Simulation summary

| crystal | space group | case | theory | remark | result | lab value |
|---|---|---|---|---|---|---|
| Ba2LaAlS5 | Cmc21 | - | DFT-r2SCAN | - | powder d 3.15 pm/V; largest d with pump and harmonic polarised alike 5.30 pm/V; Miller ratio 0.054 pm/V | - |
| PbGe(PO4)2 | C2/c | - | DFT-r2SCAN | - | hole mass (at 23° from the normal to the ab plane) 1.4 m_e; hole mass (along b) 2.5 m_e; hole mass (at 3° from [10−1]) 4.7 m_e | - |
| hexagonal LaNi3Si2 | P63/mmc | - | DFT-r2SCAN | metallic, and in good metals electrons carry most of the heat | bulk over shear modulus 3.04; longitudinal sound speed 5.39 km/s; transverse sound speed 2.58 km/s; mean sound speed 2.90 km/s; Debye temperature 347 K; minimum lattice thermal conductivity 0.95 W/(m K) | - |
| hexagonal YbPtP | P-6m2 | - | DFT-r2SCAN | - | unscreened plasma energy of free electrons 3.03 eV; sunlight absorbed by an opaque piece 48 %; mean interband ε2 from 800 to 2500 nm 23 | - |
| monoclinic TlCrP2S7 | C2 | - | DFT-r2SCAN | - | sizes of spin moments (with spin-orbit coupling, Cr) 2.72 μB | - |
| hexagonal Pb3Si3N8 | P-6 | (0001)-plane biaxial strain: +0.8% | MS1 | - | volume 14.1 Å³/atom | - |
| amorphous SrTiO (atomic ratio Sr:Ti:O = 20:20:60) | - | point defect V_Sr, mean across sites | DFT-HSE06 | this method failed its lab check; a learned potential made the glass | effective correlation energy U (charge -1) -0.67 eV | - |
| trigonal ThPo2 | P-3m1 | - | DFT-HSE06 | - | calculated least direct gap 1.86 eV; calculated band gap with spin-orbit coupling 0.83 eV; calculated least direct gap with spin-orbit coupling 1.14 eV | - |
| chalcopyrite copper indium telluride | - | - | DFT-PBEsol | - | lowest optical phonon at the zone centre (negative if imaginary) 48.08 cm⁻¹; mean lattice thermal conductivity at 300 K 8.384 W/(m K); lattice thermal conductivity across the c axis at 300 K 8.495 W/(m K); lattice thermal conductivity along the c axis at 300 K 8.162 W/(m K); mean lattice thermal conductivity at 300 K with a single isotope of each element 8.510 W/(m K) | thermal conductivity 4.9 W/(m K) (chalcopyrite, 300 K), thermal conductivity 5.5 W/(m K) (polycrystal, 300 K), thermal conductivity 5.64 W/(m K) (polycrystal, 295 K, less the electrons' part, laser flash) |
| cubic Ti2Pt | Fd-3m | - | DFT-r2SCAN | - | formation energy -0.75 eV/atom | - |
| NbV2Pt8 | C2/m | - | DFT-r2SCAN | - | net magnetic moment 0.00 μB/atom | - |
| rhombohedral Li3Tl3MnCl8 | R-3m | - | DFT-HSE06 | - | calculated least direct gap 3.02 eV; calculated band gap with spin-orbit coupling 2.72 eV | - |